With r2SCAN, we obtain for InO(OH) [P213, No. 198] an atomic volume of 9.5 Å³/atom. Experiment gives InO(OH) (Pmn21) a volume of 9.80 Å³/atom (diffraction).